First-principles data

DFT-r2SCAN run on orthorhombic Pt7Ni5 [Cmmm] finished: E_f = -0.08 eV per atom
DFT-r2SCAN run on triclinic AlGe [P-1] finished: E_f = 0.05 eV per atom
DFT-r2SCAN run on orthorhombic CoSe2, dilute Zr impurity (remark: it replaces Co) finished: enthalpy of solution at saturation = 2.80 eV, solute-induced volume change = 24.0 Å³ per solute atom
DFT-HSE06 run on rhombohedral VTiO3 [R-3] finished: ε_inf = 7.72, refractive index = 2.78, linear birefringence = 0.268, R (below Eg) = 0.221, electronic polarizability αe = 8.66 Å³ per formula unit
DFT-r2SCAN run on Ba3CaF8 [I4/mmm] finished: electron effective mass m* = 0.88 m0
PET-OMAD-S (machine-learned potential) run on orthorhombic Al3AuRu2 [Cmmm] finished: mean atomic volume = 13.7 Å³/atom
r2SCAN+rVV10 run on Ru(10-11) grown on Ta2Ni(110) finished: work of separation = 6.12 J/m², closest atomic contact across the interface = 2.44 angstrom, ΔΦ (Ru relative to Ta2Ni) = 1.13 eV
DFT-r2SCAN run on orthorhombic BiZr [Cmcm], (0 2 1) surface, Bi termination above Zr and Zr finished: mean in-plane tensile surface stress = 0.5 N/m
vdW-DF-cx run on Na2ThAs2 [P-3m1] (remark: doubtful) finished: hole eff. mass (directional harmonic avg.) = 0.942 m0
DFT-r2SCAN run on Ca2InRuO6 [P21/c], at 300 K finished: 3rd-order/2nd-order force ratio in percent for thermal displacements with classical statistics = 16, four-phonon share of heat-carrying phonon scattering in per cent = 10, Wigner coherence term as a percentage of total κL = 11
r2SCAN+rVV10 run on monoclinic AlGa2AsTe3 [Cm] finished: average phonon frequency of the Ga atoms = 164 1/cm, average phonon frequency of the Al atoms = 283 1/cm, average phonon frequency of the As atoms = 173 1/cm, average phonon frequency of the Te atoms = 105 1/cm
DFT-r2SCAN run on orthorhombic PdZr4C2 [Cmcm] finished: Vzz at the Pd nucleus = -15.0 ×10²¹ V/m², electric field gradient asymmetry η at the palladium nucleus = 0.51, magnitude of the Pd quadrupole coupling constant = 240 MHz, frequency of the uppermost Pd NQR line = 68.8 MHz, Vzz at the C nucleus = 0.29 ×10²¹ V/m², electric field gradient asymmetry η at the carbon nucleus = 0.74
r2SCAN+rVV10 run on CoAl2O4(100) grown on LiF(100) finished: work of separation = 0.778 J/m², closest atomic contact across the interface = 1.76 angstrom, dipole-induced potential shift at the interface = 0.734 eV
r2SCAN+rVV10 run on orthorhombic ScCuSrTe3 [Cmcm] finished: electron m* (∥ a) = 0.34 m0, effective electron mass in the b direction = 1.1 m0, effective electron mass in the c direction = 1.3 m0
r2SCAN+rVV10 run on tetragonal IrCs2Br4Cl2 [I4/mmm] finished: E_f = -1.29 eV per atom
DFT-r2SCAN run on KMnGa3 [Pm-3m] finished: highest magnetic moment on any atom = 1.65 μ_B, magnetization = 0.10 T, Fermi-level spin polarization magnitude = 67 %, energy change from FM to the most stable non-FM ordering = 18 meV per magnetic atom
r2SCAN+rVV10 run on Ba2Zr3S8 [C2/m] finished: elastic constant C44 = 23.3 GPa, elastic constant C55 = 27.0 GPa, elastic constant C66 = 3.4 GPa, elastic constant C15 = -1.0 GPa, elastic constant C25 = 4.9 GPa, elastic constant C35 = 1.0 GPa
v2-sregTM run on WC-type ZrTe, +3% strain along the [1-100] axis, no transverse cell relaxation (remark: doubtful: the average over energy may be far from the value at the Fermi level itself, and can even change the other way) finished: mean density of states in a window of roughly ±0.2 eV centred on EF = 0.165 states/eV per atom
r2SCAN with spin–orbit coupling run on tetragonal Ba5Sb3F [I4/mcm], electron carriers (remark: The undoped crystal's own electrons and holes change the coefficient by 10 μV/K or more up to 10¹⁸ per cm³ at 900 K, and the second set's often at heavier doping and lower temperature too. Those values hang on the gap, and on giving electrons and holes the same relaxation time. r2SCAN usually makes a gap too narrow. HSE06 gives these bands a gap of 0.95 eV) finished: absolute Seebeck coefficient S(T = 300 K) at doping level N = 1e+18 cm⁻³ = -412 uV/K, absolute Seebeck coefficient S(T = 300 K) at doping level N = 1e+19 cm⁻³ = -236 uV/K, absolute Seebeck coefficient S(T = 300 K) at doping level N = 1e+20 cm⁻³ = -132 uV/K, absolute Seebeck coefficient S(T = 300 K) at doping level N = 1e+21 cm⁻³ = -41 uV/K
r2SCAN with spin–orbit coupling run on hexagonal SnAuY [P63mc], p-type conduction (remark: The undoped crystal's own electrons and holes change the coefficient by 10 μV/K or more up to 10²⁰ per cm³ at 300 K, up to 10²⁰ at 600 K and up to 10²⁰ at 900 K, and the second set's often at heavier doping and lower temperature too. Those values, of which some even have their sign reversed, hang on the overlap, and on giving electrons and holes the same relaxation time. r2SCAN can close a real gap. HSE06 gives these bands no gap) finished: absolute Seebeck coefficient S(T = 600 K) at doping level N = 1e+18 cm⁻³ = -20 uV/K, absolute Seebeck coefficient S(T = 600 K) at doping level N = 1e+19 cm⁻³ = -19 uV/K, absolute Seebeck coefficient S(T = 600 K) at doping level N = 1e+20 cm⁻³ = -11 uV/K, absolute Seebeck coefficient S(T = 600 K) at doping level N = 1e+21 cm⁻³ = 13 uV/K
DFT-r2SCAN run on Au5Ge [Cmmm] finished: calculated band-gap energy = 0.00 eV
r2SCAN+U run on MnCrNbO6 [P42nm] finished: Néel transition temperature = 38 K, TMF = 73 K, Weiss temperature θW = 34 K, energy span of the magnon dispersion = 28 meV, largest spin-wave velocity = 2.2 km s⁻¹, minimum magnon velocity v_min = 0.94 km s⁻¹
DFT-r2SCAN run on Mg3Ir2Ga7 [C2/c] finished: plasma frequency = 3.22 eV, r.m.s. Fermi speed = 4.42 ×10⁵ m/s, product of resistivity and mean free path = 22.8 ×10⁻¹⁶ Ω m², minimum plasma energy ħω_p = 2.00 eV, max. plasma freq. = 3.87 eV, resistivity × MFP along the best axis = 16.8 ×10⁻¹⁶ Ω m²
DFT-r2SCAN run on LaCr4Se8 [R-3m], at 600 K finished: median heat-carrier MFP = 14 nm, median vg of heat-carrying phonons = 1.9 km s⁻¹, median relaxation time τ of the heat carriers = 7.6 ps
r2SCAN+U run on orthorhombic CrNiO4 [Cmcm] finished: magnetic moment per atom = 0.00 μB per atom
DFT-r2SCAN run on cubic Zn2Nb3N [P4132] finished: surface energy of the most stable facet and termination = 2.29 J/m²
r2SCAN+rVV10 with HSE06 band edges run on wurtzite InAs [P63mc], Ge on As's site finished: ε(0/-1) − Ev = 0.04 eV, Ec − ε(0/-1) = 0.43 eV; vs lab value: InAs (F-43m): defect level above the valence band = 14 meV (for Ge, acceptor, As site); InAs (zincblende, F-43m): defect level above the valence band = 0.014 eV (for Ge, shallow acceptor)
r2SCAN+U run on cubic MnO2 [Pa-3] finished: highest magnetic moment on any atom = 2.63 μ_B, magnetization = 0.00 T, energy change from FM to the most stable non-FM ordering = -26 meV per magnetic atom; vs lab value: MnO2 (rutile, P42/mnm): ordered moment = 2.34 μB (for Mn, neutron scattering)
r2SCAN+rVV10 run on Rb2S(110) grown on Si(110) finished: work of separation = 0.93 J/m², closest atomic contact across the interface = 2.18 angstrom, dipole-induced potential shift at the interface = -3.33 eV
r2SCAN+U run on tetragonal MnMg6CaO8 [P4/mmm] finished: electron effective mass m* = 0.36 m0
DFT-r2SCAN run on monoclinic In3Ir2La2 [C2/m] finished: unscreened Drude plasma frequency ħω_p = 3.67 eV, minimum unscreened plasma energy over polarizations = 2.78 eV, lowest-energy plasmon = 12.53 eV, percentage of solar radiation absorbed by an opaque slab = 45 %, daylight transmittance of a 10 nm film = 24 %, spectral extent of optical hyperbolicity = 0.00 eV
DFT-PBEsol run on tetragonal Al2Pt9Mg [P4/mmm] finished: mean density of states in a window of roughly ±0.4 eV centred on EF = 0.635 states/eV per atom